When Pb$_3$BeN$_2$O (space group P4/mmm, No. 123) is calculated with MACE-MPA-0 (machine-learned potential) (remark: without LO-TO splitting), the top zone-centre optical mode is 1205 cm-1.
We ran r2SCAN+rVV10 on BaGeS$_3$ (space group P2$_1$/c, No. 14) (remark: without LO-TO splitting) and found that its top zone-centre optical mode is 449 cm-1.
When Ba$_2$HOAt (space group C2/m, No. 12) is calculated with r2SCAN+rVV10 (remark: without LO-TO splitting), the top zone-centre optical mode is 909 cm-1.
When Ge3(PO4)F3 (space group R3) is calculated with DFT (r2SCAN) (remark: has imaginary modes; without LO-TO splitting), the top zone-centre optical mode is 1033 cm-1.
We ran DFT (PBEsol) on LaC$_8$ (space group P6/mmm, No. 191) (remark: without LO-TO splitting) and found that its top zone-centre optical mode is 1517 cm-1.
We ran DFT (r2SCAN) on AgP3O8 (space group C2/m) (remark: has imaginary modes; without LO-TO splitting) and found that its top zone-centre optical mode is 1296 cm-1.
When IrNi$_6$Cu$_5$ (space group Immm, No. 71) is calculated with SevenNet-l3i5 (machine-learned potential) (remark: without LO-TO splitting), the top zone-centre optical mode is 265 cm-1.
We ran DFT (r2SCAN) on rhombohedral KNbO$_3$ (space group R3m, No. 160) (remark: without LO-TO splitting) and found that its top zone-centre optical mode is 591 cm-1. Experimentally, it has a highest zone-centre phonon of 600 cm⁻¹ (A1(TO) frequency).
We ran DFT (r2SCAN) on Ga$_3$AlPN$_3$ (space group Pm, No. 6) (under uniaxial strain of -0.8% in the [100] direction) (remark: without LO-TO splitting) and found that its top zone-centre optical mode is 650 cm-1.
When CaZnO$_2$ (space group Cmcm, No. 63) is calculated with DFT (r2SCAN) (remark: without LO-TO splitting), the top zone-centre optical mode is 642 cm-1.
When Ga$_2$TaSbO$_8$ (space group Cmmm, No. 65) is calculated with DFT (r2SCAN) (remark: without LO-TO splitting), the top zone-centre optical mode is 838 cm-1.
When Li$_2$Te (space group P6$_3$/mmc, No. 194) is calculated with DFT (PBEsol) (remark: without LO-TO splitting), the top zone-centre optical mode is 482 cm-1.